Simulation summary

Calculations on Pt4NiCu3 (P4/mmm) with PBEsol+DMFT yield an electronic specific-heat coefficient γ of 35.768 mJ/(mol K²).
Calculations on PdPtSe2 (Pmmm) (on the lattice of PdPtS2) with PBEsol+DMFT yield an electronic specific-heat coefficient γ of 0.384 mJ/(mol K²).
With PBEsol+DMFT, we obtain for ZrMnIr (Imma, #74) (under biaxial strain of -0.75% in the (001) plane) an electronic specific-heat coefficient γ of 22.239 mJ/(mol K²).
Calculations on VP2 (vanadium diphosphide) (C2/m, #12) (-0.8% uniaxial strain parallel to [001]) with PBEsol+DMFT yield an electronic specific-heat coefficient γ of 0.942 mJ/(mol K²).
Calculations on LaNiCuSi (P63mc, #186) with PBEsol+DMFT yield an electronic specific-heat coefficient γ of 6.720 mJ/(mol K²).
Calculations on Ca2Co2N3 (C2/m) with PBEsol+DMFT yield an electronic specific-heat coefficient γ of 21.945 mJ/(mol K²).
With PBEsol+DMFT, we obtain for InNi5 (P-62m, #189) an electronic specific-heat coefficient γ of 59.742 mJ/(mol K²).
With PBEsol+DMFT, we obtain for TaNbW2Co8 (P3m1) an electronic specific-heat coefficient γ of 57.04 mJ/(mol K²).
Calculations on Rh8InGaAl6 (I4/mmm, #139) with PBEsol+DMFT yield an electronic specific-heat coefficient γ of 12.40 mJ/(mol K²).
With PBEsol+DMFT, we obtain for Fe3As2 (P-3m1, #164) an electronic specific-heat coefficient γ of 30.890 mJ/(mol K²).
When unstrained Nb2AlC (MAX phase, P63/mmc) is measured, the Sommerfeld coefficient is 6 mJ/(mol K²) (low-temperature heat capacity). With PBEsol+DMFT, we obtain for Nb2AlC (R-3m, #166) (under biaxial strain of +3% in the (0001) plane) an electronic specific-heat coefficient γ of 4.964 mJ/(mol K²).
With PBEsol+DMFT, we obtain for HfNbPtS6 (P3m1, #156) (at the lattice parameters of HfTiPtS6) an electronic specific-heat coefficient γ of 7.668 mJ/(mol K²).
With PBEsol+DMFT, we obtain for Ti2GaN (R-3m, #166) an electronic specific-heat coefficient γ of 5.048 mJ/(mol K²).
Calculations on Zr2TiN3 (Immm, #71) with PBEsol+DMFT yield an electronic specific-heat coefficient γ of 6.324 mJ/(mol K²).
Calculations on Co3Ni3In2 (R3m, #160) with PBEsol+DMFT yield an electronic specific-heat coefficient γ of 33.184 mJ/(mol K²).
Calculations on NbAu3 (P4/mmm) with PBEsol+DMFT yield an electronic specific-heat coefficient γ of 6.148 mJ/(mol K²).
With PBEsol+DMFT, we obtain for C11b Ti2Pd (1 0 1) (8.8 Å thin film) an electronic specific-heat coefficient γ of 10.299 mJ/(mol K²).
With PBEsol+DMFT, we obtain for Cu2VAlO4 (P-3m1) an electronic specific-heat coefficient γ of 32.040 mJ/(mol K²).
With PBEsol+DMFT, we obtain for MoSn3S7Te (P3m1, #156) an electronic specific-heat coefficient γ of 9.84 mJ/(mol K²).
With PBEsol+DMFT, we obtain for NbSn2S3Se3 (R3, #146) an electronic specific-heat coefficient γ of 4.869 mJ/(mol K²).
Calculations on V5RhIn2 (P-4m2, #115) with PBEsol+DMFT yield an electronic specific-heat coefficient γ of 13.744 mJ/(mol K²).
Calculations on Co2Cu2Ni3 (P-1, #2) with PBEsol+DMFT yield an electronic specific-heat coefficient γ of 135.10 mJ/(mol K²).
Experimentally, NbB2 (P6/mmm) has a Sommerfeld coefficient of 2.22 mJ/(mol K²) (roughly, below 10 K, by relaxation calorimetry, on a polycrystal). With PBEsol+DMFT, we obtain for AlB2-type niobium diboride (NbB2) an electronic specific-heat coefficient γ of 2.559 mJ/(mol K²).
Calculations on MoPt3Co2 (P-6m2, #187) with PBEsol+DMFT yield an electronic specific-heat coefficient γ of 123.60 mJ/(mol K²).